PET-MAD-S 1.6 (machine-learned potential) run on RaCd2Sb2 (P-3m1) (remark: without LO-TO splitting) finished: highest phonon wavenumber at q = 0 (without LO–TO splitting) = 145 cm^-1
HISS run on ZrNiCuSi2 (I-4m2) (remark: without LO-TO splitting) finished: highest phonon wavenumber at q = 0 (without LO–TO splitting) = 519 cm^-1
r²SCAN+D3(BJ) run on Sn2PtS4Se2 (C2/m), +1% (100) biaxial strain (remark: without LO-TO splitting) finished: highest phonon wavenumber at q = 0 (without LO–TO splitting) = 326 cm^-1
PBEsol run on HgZn3S2Se2 (Pm) (remark: without LO-TO splitting) finished: highest phonon wavenumber at q = 0 (without LO–TO splitting) = 319 cm^-1
HSE06 run on Nb2Si3C5 (P3m1) (remark: without LO-TO splitting) finished: highest phonon wavenumber at q = 0 (without LO–TO splitting) = 823 cm^-1
r2SCAN run on MgSc2Fe (P4/mmm), +1% biaxial strain in the (001) plane (remark: without LO-TO splitting) finished: highest phonon wavenumber at q = 0 (without LO–TO splitting) = 289 cm^-1
r2SCAN run on RbLi2YCl6 (R-3), external pressure of 4 GPa (remark: without LO-TO splitting) finished: highest phonon wavenumber at q = 0 (without LO–TO splitting) = 359 cm^-1
EAM (force field) run on Ti8Fe3Ag (P4/mmm) (remark: without LO-TO splitting) finished: highest phonon wavenumber at q = 0 (without LO–TO splitting) = 285 cm^-1
r²SCAN+D3(BJ) run on YCuSTe (R-3m) (remark: without LO-TO splitting) finished: highest phonon wavenumber at q = 0 (without LO–TO splitting) = 307 cm^-1
vdW-DF3-opt2 run on Au3Ge (Pm-3m) (remark: without LO-TO splitting) finished: highest phonon wavenumber at q = 0 (without LO–TO splitting) = 123 cm^-1
MACE-MPA-0 (machine-learned potential) run on KScSeTe (R3m) (remark: without LO-TO splitting) finished: highest phonon wavenumber at q = 0 (without LO–TO splitting) = 235 cm^-1
r²SCAN+rVV10 run on SrTeSe3 (Pnma) (remark: has imaginary modes; without LO-TO splitting) finished: highest phonon wavenumber at q = 0 (without LO–TO splitting) = 212 cm^-1
PBEsol run on YScIn2N4 (P4mm) (remark: without LO-TO splitting) finished: highest phonon wavenumber at q = 0 (without LO–TO splitting) = 607 cm^-1
HSE06 run on SrInN (P4/nmm) (remark: without LO-TO splitting) finished: highest phonon wavenumber at q = 0 (without LO–TO splitting) = 630 cm^-1
r2SCAN run on Ba2Cu2AlF12 (P-1) (remark: without LO-TO splitting) finished: highest phonon wavenumber at q = 0 (without LO–TO splitting) = 638 cm^-1
PBEsol run on Mn4Pd4Ge (I4/mmm) (remark: not the ground state; without LO-TO splitting) finished: highest phonon wavenumber at q = 0 (without LO–TO splitting) = 249 cm^-1
HSE06 run on NiAs-type NbS (remark: without LO-TO splitting) finished: highest phonon wavenumber at q = 0 (without LO–TO splitting) = 397 cm^-1
r²SCAN+U run on libethenite-type Co2(PO4)(OH) (remark: without LO-TO splitting) finished: highest phonon wavenumber at q = 0 (without LO–TO splitting) = 3766 cm^-1
PBEsol run on eta-AuSn4 (Ccce), -1.6% strain applied along the [001] axis (remark: without LO-TO splitting) finished: highest phonon wavenumber at q = 0 (without LO–TO splitting) = 142 cm^-1
HSE06 run on CaMnCr4Se8 (F-43m) (remark: without LO-TO splitting) finished: highest phonon wavenumber at q = 0 (without LO–TO splitting) = 289 cm^-1
r2SCAN run on Chevrel-phase LaMo6S8 (remark: without LO-TO splitting) finished: highest phonon wavenumber at q = 0 (without LO–TO splitting) = 437 cm^-1
PET-MAD-S 1.6 (machine-learned potential) run on LiCaZrAu (F-43m) (remark: without LO-TO splitting) finished: highest phonon wavenumber at q = 0 (without LO–TO splitting) = 333 cm^-1
r2SCAN run on YbCu4Ag (F-43m) (remark: without LO-TO splitting) finished: highest phonon wavenumber at q = 0 (without LO–TO splitting) = 278 cm^-1
r²SCAN+U run on NiCoF4 (Cmmm) (remark: without LO-TO splitting) finished: highest phonon wavenumber at q = 0 (without LO–TO splitting) = 526 cm^-1
rVV10 run on F (R-3m), external pressure of 4.5 GPa (remark: without LO-TO splitting) finished: highest phonon wavenumber at q = 0 (without LO–TO splitting) = 891 cm^-1
r²SCAN+rVV10 run on Br (Cmce) (remark: has imaginary modes; without LO-TO splitting) finished: highest phonon wavenumber at q = 0 (without LO–TO splitting) = 266 cm^-1 [experiment: highest zone-centre phonon = 302 cm⁻¹ (Raman spectroscopy)]
r2SCAN run on CaSc2O4 (Cmcm) (remark: without LO-TO splitting) finished: highest phonon wavenumber at q = 0 (without LO–TO splitting) = 681 cm^-1
MACE-MPA-0 (machine-learned potential) run on SnZn3S2Se2 (Cmm2) (remark: without LO-TO splitting) finished: highest phonon wavenumber at q = 0 (without LO–TO splitting) = 292 cm^-1
PBEsol run on NaTlFe2S4 (C2) (remark: without LO-TO splitting) finished: highest phonon wavenumber at q = 0 (without LO–TO splitting) = 414 cm^-1
SevenNet-l3i5 (machine-learned potential) run on MgSc2O (R3m) (remark: without LO-TO splitting) finished: highest phonon wavenumber at q = 0 (without LO–TO splitting) = 392 cm^-1
PBEsol run on TlAuI2 (C2/m) (remark: without LO-TO splitting) finished: highest phonon wavenumber at q = 0 (without LO–TO splitting) = 200 cm^-1
PBEsol run on ZnGeN2 (I-42d), -1% (001) biaxial strain (remark: without LO-TO splitting) finished: highest phonon wavenumber at q = 0 (without LO–TO splitting) = 753 cm^-1 [experiment: unstrained ZnGeN2 (Pna21): highest zone-centre phonon = 785.9 cm⁻¹ (single crystal, polarized micro-Raman)]